Calculations on cubic Co10B3Sb (space group Fm-3m) with DFT-r2SCAN yield an energy above hull of 88 meV/atom, a cohesive energy of 4.93 eV/atom, a states at Fermi level of 0.58 per eV per atom, an unenhanced Sommerfeld coefficient of 19.2 mJ/(mol K²), a density of 8.67 g/cm³ and a formation energy with spin-orbit coupling of -0.047 eV/atom.

Calculations on orthorhombic Mg14NbZn (space group Amm2) with DFT-r2SCAN yield an energy above hull of 88 meV/atom, a cohesive energy of 1.93 eV/atom, a states at Fermi level of 0.39 per eV per atom, an unenhanced Sommerfeld coefficient of 14.6 mJ/(mol K²) and a density of 2.43 g/cm³.

Calculations on orthorhombic Zr3CoSn2 (space group Pnma) with DFT-r2SCAN yield an energy above hull of 99 meV/atom, a cohesive energy of 5.17 eV/atom, a states at Fermi level of 0.57 per eV per atom, an unenhanced Sommerfeld coefficient of 8.10 mJ/(mol K²), a density of 7.54 g/cm³ and a formation energy with spin-orbit coupling of -0.457 eV/atom.

With PBEsol+DMFT, we obtain for cubic TiFeCoGe (space group F-43m) (using the CrFeCoGe cell parameters) an electronic heat capacity coefficient γ of 23.988 mJ/(mol K²).

With DFT-r2SCAN, we obtain for tetragonal Sc4TiCo5 (space group P4/mmm) an energy above hull of 6 meV/atom, a cohesive energy of 4.76 eV/atom, a states at Fermi level of 0.35 per eV per atom, an unenhanced Sommerfeld coefficient of 8.3 mJ/(mol K²) and a density of 5.78 g/cm³.

With PBEsol+DMFT, we obtain for cubic ZrRuCo4 (space group F-43m) (+1% equibiaxial strain in (001)) an electronic heat capacity coefficient γ of 74.70 mJ/(mol K²).

Calculations on tetragonal CaMgNiGa2 (space group P4/mmm) (at 6 gigapascals) with PBEsol+DMFT yield an electronic heat capacity coefficient γ of 5.920 mJ/(mol K²).

With PET-OMAD-S (machine-learned potential), we obtain for rock-salt GaN (space group Fm-3m) a mean linear thermal expansion coefficient at 300 K of 12.02 10⁻⁶/K, a mean Grüneisen parameter at 300 K of 2.467, a heat capacity at constant pressure at 300 K of 40.96 J/(mol K) and an entropy at 298.15 K of 38.98 J/(mol K). In the lab, GaN (2H, P63mc) shows a linear thermal expansion coefficient of 5.6 10⁻⁶/K. In the lab, GaN (P63mc) shows a heat capacity of 36 J/(mol K) and a standard entropy of 36.5 J/(mol K) (powder, 298 K, heat-capacity calorimetry).

Calculations on hexagonal La5In (space group P-62m) with DFT-r2SCAN yield an energy above hull of 54 meV/atom, a cohesive energy of 3.88 eV/atom, a states at Fermi level of 1.50 per eV per atom, an unenhanced Sommerfeld coefficient of 21.12 mJ/(mol K²) and a density of 6.60 g/cm³.

With DFT-r2SCAN, we obtain for SrLa3Rh8 (space group R3m) an energy above hull of 0.0 meV/atom, a cohesive energy of 5.38 eV/atom, a states at Fermi level of 0.60 per eV per atom, an unenhanced Sommerfeld coefficient of 16.8 mJ/(mol K²) and a density of 9.81 g/cm³.

With DFT-r2SCAN, we obtain for Ta3Ge (space group I-4) an energy above hull of 19 meV/atom, a cohesive energy of 7.25 eV/atom, a states at Fermi level of 0.61 per eV per atom, an unenhanced Sommerfeld coefficient of 5.76 mJ/(mol K²), a density of 14.79 g/cm³ and a formation energy with spin-orbit coupling of -0.325 eV/atom. When it is measured, the density is 14.83 g/cm³ (Fe3P type, X-ray density, X-ray powder diffraction).

With PBEsol+DMFT, we obtain for Sc2RuNi (space group Fm-3m) an electronic heat capacity coefficient γ of 5.120 mJ/(mol K²).

With r2SCAN, harmonic, we obtain for orthorhombic Ti4AgIn (space group Cmmm) a ratio of the lowest phonon gap's upper edge to its lower (1 if there is no gap) by r2SCAN of 1, a zero-point energy by r2SCAN of 33.7 meV per atom and a vibrational entropy at 298 K by r2SCAN of 187.2 J/(mol K).

With DFT-r2SCAN, we obtain for Sc5MgGa4 (space group P4/mmm) an energy above hull of 83 meV/atom, a cohesive energy of 3.84 eV/atom, a states at Fermi level of 0.51 per eV per atom, an unenhanced Sommerfeld coefficient of 11.9 mJ/(mol K²) and a density of 4.51 g/cm³.

With r2SCAN+rVV10, we obtain for monoclinic Cu2ScTe3 (space group C2/m) an energy above hull of 9 meV/atom, a cohesive energy of 3.97 eV/atom, a states at Fermi level of 0.38 per eV per atom, an unenhanced Sommerfeld coefficient of 5.34 mJ/(mol K²), a density of 6.24 g/cm³ and a formation energy with spin-orbit coupling of -0.632 eV/atom.

Calculations on rhombohedral Sn7Te10 (space group R-3m) with r2SCAN+rVV10 yield an isochoric heat capacity (50 K) of 248 J/(mol K), an isochoric heat capacity (100 K) of 364 J/(mol K), an isochoric heat capacity (200 K) of 408 J/(mol K), an isochoric heat capacity (298 K) of 416 J/(mol K), an isochoric heat capacity (600 K) of 422 J/(mol K) and an isochoric heat capacity (1000 K) of 423 J/(mol K).